DFT results

Within r2SCAN, cubic RhBe2Al (space group Fm-3m, cubic) is found to have a volume of 10.9 Å³ per atom. Within r2SCAN+rVV10, cubic PbHg7Cd24Se32 (space group P-43m, cubic) is found to have a net magnetic moment μ of 0.00 μ_B/atom. D022 VPd3 ((001) in-plane biaxial strain of +2%) was studied in HISS (remark: doubtful: the cell isn't fully relaxed), where its volume equals 15.5 Å³ per atom. Experimentally, unstrained VPd3 (I4/mmm) has a volume of 14.34 Å³/atom (diffraction). hexagonal Zr5Pb3Si (space group P63/mcm, hexagonal) was studied in r2SCAN, where its average Bader volume of Zr equals 17.0 Å³, its average Bader volume of Pb equals 30.4 Å³ and its average Bader volume of Si equals 21.9 Å³. Within r2SCAN, tetragonal LiSr2CoN2 (space group P42/mnm, tetragonal) is found to have a high-frequency edge of the phonon DOS of 705 1/cm, a highest zone-centre LO frequency of 701 1/cm, an arithmetic mean of the phonon frequencies of 272 1/cm, a Debye characteristic temperature from the first moment of the phonon spectrum of 522 K, a largest frequency gap in the phonon band structure of 165 1/cm and a zero-point energy of 50.6 meV atom⁻¹. Within r2SCAN, RuRh4Pt4 (space group I4/mmm) is found to have a magnitude of the spin contribution to the ruthenium magnetic moment in the presence of SOC of 0.93 Bohr magnetons, a magnitude of the spin contribution to the rhodium magnetic moment in the presence of SOC of 0.32 Bohr magnetons, a magnitude of the spin contribution to the platinum magnetic moment in the presence of SOC of 0.13 Bohr magnetons and a net μ_spin (SOC) of 2.69 μB per formula unit. Within r2SCAN+rVV10 shifted to the HSE06 gap, tetragonal Cu2GaAlTe4 (space group I-42m, tetragonal) is found to have a theoretical absorption edge offset above Eg of 0.17 eV, a lowest photon energy with direct absorption coefficient α_dir ≥ 10 μm⁻¹ of 2.03 eV, a direct optical absorption coefficient α at λ = 589 nm of 13 per μm and an ideal PCE at 0.5 μm absorber thickness (direct transitions only) of 27.1 %. tetragonal Zn2SnGeP4 (space group I-4, tetragonal) was studied in r2SCAN's bands fitted to HSE06's (with spin-orbit coupling), where its band-gap energy of the bands employed, from HSE06 with spin-orbit coupling (SOC) equals 1.86 eV. A Cu-site vacancy in chalcopyrite CuAlS2 (space group I-42d, tetragonal) (at the allowed chemical potentials that minimize its formation energy) was studied in r2SCAN with HSE06 band edges, where its defect formation energy with EF halfway between the VBM and CBM equals -0.64 eV. monoclinic Co2SbTe3 (space group Pm, monoclinic) was studied in r2SCAN, where its mean-field estimate of the ordering temperature equals 293 K, its ΘCW equals 292 K and its magnon bandwidth W equals 382 meV. Ru2IrO7 (space group C2/c) was studied in r2SCAN+rVV10, where its volume equals 10.5 Å³ per atom. Within HSE06, hexagonal BeSe (space group P63/mmc, hexagonal) is found to have a theoretical band-gap energy of 1.07 eV. When BeSe (F-43m) is measured, the band gap is 4.2 eV. A random mixed crystal of FeNiMnAl (space group I4/mmm, tetragonal) was studied in r2SCAN, where its ΔH_mix equals 10.1 meV atom⁻¹, its Ω (regular solution model) equals 0.081 eV per shared site, its net spin magnetic moment per atom equals 1.59 μ_B/atom, its D_calc equals 6.62 g/cc and its departure of the cell volume from Vegard's law (positive if larger) equals -0.8 %. Within r2SCAN+U, monoclinic Na2Mn(SO4)2 (space group C2/c, monoclinic) is found to have a ΔHf of -1.96 eV atom⁻¹. As measured, Na2Mn(SO4)2 (phase not stated) has a formation enthalpy of -585.5 kcal/mol, or -1.953 eV/atom (298 K). UBi2O6 (space group P-3m1) (+3% biaxial strain in the (0001) plane, other dimensions held) was studied in mTASK, where its hole effective mass (harmonic mean over directions) equals 2.514 m_0. A N-on-O substitution in monoclinic SrTiSiO5 (space group C2/c, monoclinic) (on the 8f position with (x, y, z) = (0.19, 0.43, 0.9)) was studied in r2SCAN with HSE06 band edges (remark: further charges may be stable), where its number of singly occupied orbitals in the +3 charge state equals 0.00, its number of singly occupied orbitals in the +2 charge state equals 1 and its number of singly occupied orbitals in the -1 charge state equals 0.00. Within r2SCAN, anti-CdCl2-type Y2C is found to have a volume of 23.2 Å³ per atom. In the lab, Y2C (R-3m) shows a volume of 22.71 Å³/atom (diffraction). Within SCAN+rVV10, hexagonal V5BGe3 (space group P63/mcm, hexagonal) is found to have a density of states within about 0.4 eV of the Fermi energy of 0.685 states/eV per atom. Within HSE06, electrons in Tb2O2S (space group P-3m1) is found to have a Seebeck coefficient (1e+18 cm⁻³ doping, 300 K) of -492 μV K⁻¹, a Seebeck coefficient (1e+19 cm⁻³ doping, 300 K) of -297 μV K⁻¹, a Seebeck coefficient (1e+20 cm⁻³ doping, 300 K) of -123 μV K⁻¹ and a Seebeck coefficient (1e+21 cm⁻³ doping, 300 K) of -38 μV K⁻¹. Within the study of a defect (r2SCAN+rVV10, along one configuration coordinate), a C-on-Te substitution in orthorhombic Cd4TeSe3 (space group Pmm2, orthorhombic) is found to have a full width at half maximum of the defect emission at 300 K of 0.30 eV and a Huang–Rhys parameter S of the defect center of 18.0. Within r2SCAN with HSE06 band edges, interstitial O in triclinic Bi4Ta2O11 (space group P-1, triclinic) (remark: further charges may be stable) is found to have a ZPL (e⁻ capture at q = -1) of 2.97 eV, a lattice reorganization energy λ (e⁻ capture, initial q = -1) of 1.45 eV, an average phonon energy for electron capture in charge state -1 of 51 meV, a classical ΔEb for nonradiative electron capture at charge -1 of 0.39 eV, an emission peak energy for radiative electron capture in charge state -1 of 1.51 eV and an emission bandwidth at 300 K for electron capture by a center of charge -1 of 0.74 eV. a film of Cr (110) on MoC (10−10) (tungsten carbide type) was studied in r2SCAN+rVV10, where its work of separation equals 5.40 J m⁻², its W_adh (upper limit 2 × metal surface energy) equals 5.40 J m⁻², its contact angle equals 44 ° and its interlayer distance at the interface equals 1.56 Å. Within r2SCAN, hexagonal Ta2AlB6 (space group P6/mmm, hexagonal) is found to have a shear modulus of 169 GPa, a Young's modulus (Y) of 422 GPa, a Poisson ratio (ν) of 0.24, a D_calc of 9.44 g/cc, an incompressibility K of 271 GPa and a universal anisotropy index (5G_V/GR + KV/KR − 6) of 0.18. WAl4 (space group Cm) was studied in r2SCAN0, where its ΔHf equals -0.21 eV atom⁻¹.